Measurements on LiAl (Fd-3m) find a resistivity of 21 μΩ cm (295 K).
Q: What does r2SCAN meta-GGA give for NaTl-type lithium aluminide (remark: doubtful: the k-mesh, or the interpolation on it, may be too coarse)?
A: The resistivity ρ at 300 K is 39 uOhm cm.

In the lab, unstrained Ba (Im-3m) shows a resistivity of 36 μΩ cm (293 K, electrical conductivity).
Q: What does DFT (PBEsol) give for cubic Ba (barium) [Im-3m] (+2.4% uniaxial strain along [111], other dimensions held)?
A: The resistivity ρ at 300 K is 31 uOhm cm.

Q: What does r2SCAN meta-GGA give for tetragonal CaAl4 [I4/mmm]?
A: The resistivity ρ at 300 K is 23 uOhm cm.

In experiments on Pd (Fm-3m), the resistivity is 10.2 μΩ cm (fcc, 298 K).
Task: estimate the r2SCAN meta-GGA result for fcc palladium.
Answer: resistivity ρ at 300 K 10 uOhm cm